Calculated properties

MgGeP2 in I-42d, Ca substituting for Mg, 1 in 8; r²SCAN; lattice constant a 5.844 Å; length of lattice vector c 10.50 Å; ⟨dNN⟩ (dopant site, 4-fold coordination) 2.718 Å; atomic volume change ΔΩ/Ω0 1.905 %
monoclinic Fe2TiO5 in C2/c; HSE; E_f -2.27 eV/atom [observed: Fe2TiO5 (pseudobrookite, Cmcm): formation enthalpy = -1753.5 kJ/mol, or -2.2717 eV/atom (298 K)]
tetragonal Co2Pt in I41/amd; r²SCAN; V/N 12.6 Å³/atom
tetragonal Ac2FeCrO6 in P4/mmm; r2SCAN+U; magnetic moment per atom 0.00 μB/atom
Ta2PtTe6 in C2/m; r2SCAN+rVV10; calculated energy gap including spin-orbit interaction 0.00 eV
Cu3Ag in Cmmm; r²SCAN; Fermi-level DOS projected onto Cu 3d orbitals (per eV per Cu atom) 0.092; Fermi-level DOS projected onto Ag 4d orbitals (per eV per Ag atom) 0.051
(10-12) hexagonal RuO3 surface in P6322, top layer 2 O, then Ru, 2 O and Ru; r²SCAN; specific surface energy 0.62 J/m2
cubic MnGa4 in Im-3m, applied [110]–[001] shear of +1.5%; rVV10 (remark: not the ground state); DOS near EF (about ±0.2 eV) 0.420 states/eV per atom; spin polarisation of the electronic states near the Fermi level 49.15 %; largest local spin magnetic moment μ_spin 0.669 μB; strain energy Es 0.783 meV atom⁻¹; tangential stress 0.932 GPa [observed: MnGa4 (Im-3m): ordered moment = 0.8 μB (for Mn, at 1.5 K, by neutron powder diffraction, on a polycrystal)]
monoclinic Al4SiO8 in C2/m, Si interstitial, under the most favorable growth conditions for the defect; r2SCAN with HSE06 band edges; formation energy (EF = Eg/2) 3.83 eV
hexagonal La3Rh2PdIn3 in P-62m; r²SCAN; ⟨V_Bader⟩(La) 22.3 Å³; ⟨V_Bader⟩(Rh) 25.9 Å³; ⟨V_Bader⟩(Pd) 22.8 Å³; ⟨V_Bader⟩(In) 23.3 Å³
hexagonal ScHfAu2Ga2 in P-6m2; r²SCAN; imaginary dielectric function ε2 (interband only) at 0.5 eV 28; imaginary dielectric function ε2 (interband only) at 0.75 eV 35; imaginary dielectric function ε2 (interband only) at 1 eV 32; imaginary dielectric function ε2 (interband only) at 1.25 eV 13; imaginary dielectric function ε2 (interband only) at 1.5 eV 18; imaginary dielectric function ε2 (interband only) at 2 eV 23
monoclinic C16H12 in P21/c; r2SCAN+rVV10; elastic modulus c46 -1.5 GPa
CuInSnSe4 in Imma; r2SCAN+rVV10; shear modulus 26.4 GPa; Young's modulus (Y) 70.2 GPa; Poisson's ratio ν 0.33; D_calc 6.10 g/cc; bulk modulus B 68.5 GPa; universal anisotropy index A^U 1.3 [observed: CuInSnSe4 (tetragonal): density = 5.58 g/cm³ (calculated from X-ray cell)]
monoclinic AgSb2S4 in C2/c; HSE; calculated energy gap including spin-orbit interaction 0.00 eV
tetragonal Ga2AlBN4 in P-42m; r²SCAN; hole eff. mass (directional harmonic avg.) 0.603 m₀
orthorhombic BaNi5P3 in Cmcm; r²SCAN; R(450 nm) 42 %; R(550 nm) 56 %; R(633 nm) 55 %; R(650 nm) 54 %
tetragonal La2CuCdAs2O2 in P-4m2; r²SCAN; Re εr at 633 nm wavelength 6.4; imaginary part of the dielectric function at 633 nm 1.5
cubic Fe3Cu in Fm-3m; GGA-PBEsol; calculated energy band gap 0.00 eV
Ba4Nb0.75Ta1.25O9 in P63/m, random-alloy phase; r²SCAN; average Nb–O nearest-neighbor distance 2.03 Å; average Ta–O nearest-neighbor distance 2.02 Å
hexagonal VPdGa in P-62m; HSE; E_f -0.51 eV/atom
orthorhombic Nd3Si2O8Cl in Pnma; r²SCAN; square root of the per-axis mean-square displacement (MSD) of Nd at 298 K 0.067 Å; square root of the per-axis mean-square displacement (MSD) of Si at 298 K 0.064 Å; square root of the per-axis mean-square displacement (MSD) of O at 298 K 0.086 Å; square root of the per-axis mean-square displacement (MSD) of Cl at 298 K 0.116 Å
tetragonal Sc4CPb2 in I4/mmm; HISS+SOC; calculated energy band gap 0.00 eV
NaNbO2 in P63/mmc, electrons; HSE06 with spin–orbit coupling; maximum PF/τ at 300 K 27 ×10¹⁰ W/(m K² s); maximum PF/τ at 600 K 63 ×10¹⁰ W/(m K² s); maximum PF/τ at 900 K 92 ×10¹⁰ W/(m K² s)
SrZrSi2O7 in C2, +2% biaxial strain in the (001) plane; r2SCAN+D3(BJ) (remark: without LO-TO splitting); ω_max(Γ) 975 cm⁻¹